Simulation summary

When Al1 Gd3 O6 (space group Cmc2_1, #36) is calculated with PBE, the mean atomic volume is 13.9 A^3/atom.
We ran PBEsol on Al2 C1 Ge1 (space group P6_3/mmc, #194) and found that its elastic stiffness coefficient c44 is 39.23 GPa, its Poisson's ratio νH in the Hill approximation is 0.252, its vL (polycrystal) is 7.151 km/s, its polycrystalline shear wave velocity is 4.116 km/s and its Debye temperature from elastic constants is 577.2 K.
We ran GW (G₀W₀@PBE) on B1 N1 (space group Fmm2, #42) (P = 1 GPa) and found that its theoretical energy gap is 4.76 eV. Experimentally, B1 N1 (phase not stated) at ambient pressure has a band gap of 6.4 eV (300 K, indirect).
When CrO (space group P42/m) (transition: Curie) is calculated with r2SCAN linear response, the Curie-Weiss temperature from linear response is -877 K.
We ran HSE06 on Ca1 F7 Hf1 Rb1 (space group Cmcm, #63) and found that its E_form is -3.85 eV/atom.
When In (space group I4/mmm, #139) is calculated with AM05, the basal-plane ρλ is 6.782 10⁻¹⁶ Ω m² and the ρ0 × λ (∥ c) is 7.480 10⁻¹⁶ Ω m².
We ran r2SCAN+rVV10 on Bi3 In2 Na3 (space group Cmcm, #63) and found that its E_form is -0.31 eV/atom.
When Mg2 Rh1 (space group I4/mmm, #139) is calculated with r2SCAN, the calculated density is 4.95 g/cm3, the formation energy ΔEcp relative to the most competing phases is -26 meV per atom and the density of states at the Fermi level is 0.30 per eV per atom.
When Bi2 N2 U3 (space group I4/mmm, #139) is calculated with r2SCAN, the calculated density is 12.26 g/cm3, the formation energy ΔEcp relative to the most competing phases is 50 meV per atom, the cohesive energy is 5.44 eV/atom and the density of states at the Fermi level is 0.89 per eV per atom.
When ordered LiHg0.5Zn0.5Sb (space group P-4m2, #115) is calculated with HSE06, the theoretical min. direct gap is 0.27 eV and the calculated density is 6.50 g/cm3.
When Ba3 O9 Si2 Ti1 (space group C2/c, #15) is calculated with r2SCAN+rVV10, the net magnetic moment μ is 0.00 μB per atom.
We ran PBEsol on P1 W1 (space group P6_3/mmc, #194) and found that its mean atomic volume is 14.2 A^3/atom. Measurements on P1 W1 (Pnma) find a volume of 14.39 Å³/atom (diffraction).
When Ga1 H4 Na1 (space group C222_1, #20) is calculated with HSE06, the theoretical energy gap is 5.81 eV.
When Al2 Ta3 W3 (space group R32, #155) is calculated with PBEsol, the compression modulus is 225 GPa.
We ran r2SCAN+U on CsMnO2 (space group I-4) and found that its mean atomic volume is 18.9 A^3/atom.
When H3 K1 (space group Cmcm, #63) is calculated with PBE, the calculated density is 1.19 g/cm3, the formation energy ΔEcp relative to the most competing phases is 22 meV per atom and the cohesive energy is 2.00 eV/atom.
When Al1 Co1 La2 O6 (space group R-3, #148) is calculated with r2SCAN+U, the E_form is -3.13 eV/atom.
When O4 Pb2 Si1 (space group P-42_1m, #113) is calculated with PBE, the calculated density is 6.99 g/cm3, the formation energy ΔEcp relative to the most competing phases is 85 meV per atom and the cohesive energy is 5.06 eV/atom. Experiment gives O4 Pb2 Si1 (phase not stated) a density of 7.6 g/cm³.
We ran HSE06 on CsHBr2 (space group Immm) and found that its theoretical energy gap is 5.62 eV.
We ran r2SCAN on Br1 C1 La1 O4 (space group Amm2, #38) and found that its mean atomic volume is 16.9 A^3/atom.
We ran r2SCAN on Mo1 Ta1 (space group P4/nmm, #129) and found that its mean atomic volume is 16.7 A^3/atom.
We ran r2SCAN on In1 La1 Mg1 (space group P-62m, #189) and found that its E_form is -0.54 eV/atom.
When Mo3Ti (space group Pm-3n) is calculated with EAM (force field), the Voigt–Reuss–Hill shear modulus is 110.3 GPa, the Young's modulus E in the Hill approximation is 284.7 GPa, the elastic stiffness coefficient c11 is 417.9 GPa, the elastic stiffness coefficient c12 is 131.7 GPa, the elastic stiffness coefficient c44 is 92.53 GPa and the Poisson's ratio νH in the Hill approximation is 0.291.
When CuAu-ordered Ga0.5Al0.5N is calculated with PET-OMat-S (machine-learned potential) (remark: without LO-TO splitting), the maximum zone-center phonon frequency (no LO-TO splitting) is 672 cm⁻¹.
We ran MS2 on a sheet of WS2 (space group P63/mmc) (2 layers) (remark: doubtful: it includes the strain energy of another functional's geometry) and found that its cleavage energy is -0.07 J m-2.
When Ge2 Yb1 (space group P6/mmm, #191) is calculated with r2SCAN, the calculated density is 8.18 g/cm3, the cohesive energy is 3.74 eV/atom and the density of states at the Fermi level is 0.55 per eV per atom.
We ran r2SCAN on L12 Ni3Ge (space group Pm-3m) and found that its frequency of the lowest Γ-point optical mode (negative values denote imaginary frequencies) is 170.3 cm⁻¹.
We ran r2SCAN on LaIr2Ge7 (space group Cmmm) and found that its E_form is -0.36 eV/atom.
We ran PBEsol on Sr2ZnN2 (space group I4/mmm) (+2.25% biaxial strain in the (001) plane) and found that its frequency of the lowest Γ-point optical mode (negative values denote imaginary frequencies) is 109.5 cm⁻¹, its directionally averaged lattice thermal conductivity κL at 300 K is 4.341 W/mK, its κph(300 K) perpendicular to the c axis is 3.701 W/mK, its lattice thermal conductivity κL along c at 300 K is 5.623 W/mK and its directionally averaged lattice thermal conductivity at 300 K without isotope scattering is 4.407 W/mK.
When Co7 Ni1 (space group R-3m, #166) is calculated with r2SCAN, the max. atomic moment is 1.94 μ_B, the volume magnetization μ0M is 1.82 T, the magnitude of the spin polarisation P at the Fermi energy is 62 % and the energy advantage of parallel spin alignment over the best alternative arrangement is 76 meV per magnetic atom.
We ran r2SCAN on B2 Cr1 Fe1 O6 (space group R-3, #148) and found that its mean atomic volume is 8.8 A^3/atom.
We ran r2SCAN on F2 Pd1 (space group Pbca, #61) and found that its E_form is -1.37 eV/atom. Measurements on F2 Pd1 (phase not stated) find a formation enthalpy of -468.6 kJ/mol (298.15 K).